Simulation summary

1. BaPt2Si2 (I4/mmm, no. 139), (001) surface, another cut: r²SCAN surface energy 0.91 J/m2
2. Zr2CoSb2 (Pn-3m): r²SCAN energy of formation -0.55 eV/atom
3. B2Ca3F4O4 (C2, no. 5): r²SCAN density 2.93 g/cm³, energy above competing phases 34 meV/atom, cohesive energy 6.08 eV/atom
4. indium oxide bromide (Pmmn, no. 59): r2SCAN+rVV10 calculated band gap 2.69 eV
5. Pt (Fm-3m): GGA-PBEsol density of states within about 0.2 eV of the Fermi level 1.788 states/eV per atom, mean Fermi velocity 4.374 10⁵ m/s, Drude plasma energy (mean over directions) 8.921 eV, resistivity times mean free path, ρλ (mean over directions) 3.418 10⁻¹⁶ Ω m²; vs measured: plasma energy = 6.6 eV (300 K, infrared Drude fit)
6. MoS2Se2 (R-3, no. 148): r²SCAN width of the hyperbolic range of photon energy 0.07 eV, chroma C* 23, lightness L* 62, redness a* -3, yellowness b* 23, least plasma energy over polarisations 0.14 eV
7. PbBi, (110) film, about 12 Å thick ({100} on the underlying cubic axes), with Ga for the outermost Pb: GGA-PBEsol work function 4.05 eV
8. rock-salt LaS (Fm-3m), at 0.5 GPa: GGA-PBEsol volume 24.3 Å³/atom; vs measured: LaS (Fm-3m) at ambient pressure: volume = 24.24 Å³/atom (diffraction)
9. Co3Fe11Pd2 (Pm-3m, no. 221): r²SCAN density 8.54 g/cm³, energy above competing phases 72 meV/atom, cohesive energy 4.66 eV/atom, states at Fermi level 0.44 per eV per atom
10. As2Ir2La (P4/nmm, no. 129): r²SCAN energy of formation -0.90 eV/atom
11. BiBrCdO2 (Cmcm, no. 63): r2SCAN+D4 density 7.54 g/cm³, energy above competing phases 48 meV/atom
12. B4HfNb (Immm, no. 71): r²SCAN net moment 0.00 μB/atom